## BaPdV₂O₈ [P-3]
DFT (r2SCAN) results
ΔH_f: -2.22 eV per atom

## ordered GeS₀.₂Se₀.₆Te₀.₂ [R3m]
DFT (LDA) results
remark: doubtful: it relaxed to a cell whose proportions differ from the given one's by over 8%
ΔH_f: -0.26 eV per atom

## Ag₇SiF₁₂ [R-3]
DFT (r2SCAN) results
ΔH_f: -1.71 eV per atom

## PdO₂ (palladium dioxide) [R-3m]
r2SCAN+rVV10 results
ΔH_f: -0.44 eV per atom

## α-sodium iridate
revTPSS results
ΔH_f: -1.17 eV per atom

## CuAlSiO₄ [R-3]
r2SCAN+U results
ΔH_f: -2.59 eV per atom

## K₃Ti₈O₁₇ [Cm]
r2SCAN+U results
ΔH_f: -3.14 eV per atom

## Rb₂Er₂TeS₆ [C2/m]
r2SCAN+rVV10 results
ΔH_f: -1.58 eV per atom

## ordered Mg₀.₈Zn₀.₂S₀.₄Se₀.₂Te₀.₄ [Cm]
PET-OMat-S (machine-learned potential) results
ΔH_f: -1.02 eV per atom

## Zr2ZnN [P63/mmc]
hybrid DFT (HSE06) results
remark: doubtful: it includes the strain energy of another functional's geometry
ΔH_f: -1.04 eV per atom

## Cu3Li [Pm-3m]
MACE-MPA-0 (machine-learned potential) results
ΔH_f: -0.03 eV per atom

## hexagonal Laves phase MgIr₂
DFT (r2SCAN) results
ΔH_f: -0.32 eV per atom

## Ca₃Pt₂In₂ [Pbcm]
DFT (r2SCAN) results
ΔH_f: -0.87 eV per atom

## ErGa₃ [Pm-3m]
DFT (r2SCAN) results
ΔH_f: -0.55 eV per atom
experiment: formation enthalpy = -206.4 kJ/mol (high-temperature direct synthesis calorimetry)

## BS [C2/m]
DFT (r2SCAN) results
ΔH_f: -0.43 eV per atom

## SrAl2PtPb [I4mm]
r2SCAN+SOC results
ΔH_f: -0.73 eV per atom

## Ca₂La₃Sn₄ [P2₁/c]
DFT (r2SCAN) results
ΔH_f: -0.81 eV per atom

## ordered RbIn₀.₅Ga₀.₅AsH [P3m1], periodic 1/1 multilayer
hybrid DFT (HSE06) results
ΔH_f: -0.41 eV per atom

## HfZrNbAu [P4mm]
DFT (r2SCAN) results
ΔH_f: -0.29 eV per atom

## Sr₂ZrO₂Se₂ [I4/mmm]
DFT (r2SCAN) results
ΔH_f: -2.82 eV per atom

## HfAu3 [Pmmn]
DFT (LDA) results
ΔH_f: -0.55 eV per atom

## Mg₃SeS₂ [Immm]
DFT (r2SCAN) results
ΔH_f: -1.59 eV per atom

## Cs₂AuIF₈ [Immm]
DFT (r2SCAN) results
ΔH_f: -2.02 eV per atom

## ordered In₂Se₂.₅S₀.₅ [I-4m2]
r2SCAN+rVV10 results
ΔH_f: -0.69 eV per atom